Calculated properties

GGA-PBEsol predicts that wurtzite BeO (P63mc) has a volume of 7 Å³ per atom. In experiments on it, the volume is 6.90 Å³/atom (diffraction).
SCAN gives hawleyite (cadmium sulfide) a volume of 25 Å³ per atom. When it is measured, the volume is 24.81 Å³/atom (diffraction).
HSE gives La2Au3CuAl4 (P-4m2) a volume of 20 Å³ per atom.
LDA predicts that cubic MoC (Fm-3m) has a volume of 10 Å³ per atom.
r²SCAN gives zinc aluminate spinel (biaxial ε_∥ = -1%, (001) plane) a volume of 9 Å³ per atom. As measured, unstrained ZnAl2O4 (Fd-3m) has a volume of 9.46 Å³/atom (diffraction).
revTPSS predicts that lead hafnate (Pbam) has a volume of 14 Å³ per atom. In experiments on it, the volume is 14.12 Å³/atom (diffraction).
GGA-PBEsol gives CaLa2Zn (P4/mmm) (biaxial ε_∥ = +0.8%, (100) plane) a volume of 32 Å³ per atom.
r2SCAN+rVV10 gives BaCaZn (P4/nmm) a volume of 35 Å³ per atom.
GGA-PBEsol predicts that FeCo2Ir2ZnGa2 (Imma) has a volume of 12 Å³ per atom.
r2SCAN+D3(BJ) predicts that BaAt2 (P-3m1) has a volume of 55 Å³ per atom.
r²SCAN gives Ti5Mo4Zn (P4/mmm) a volume of 16 Å³ per atom.
r2SCAN+rVV10 gives RbCu2OsCl8 (P-1) a volume of 25 Å³ per atom.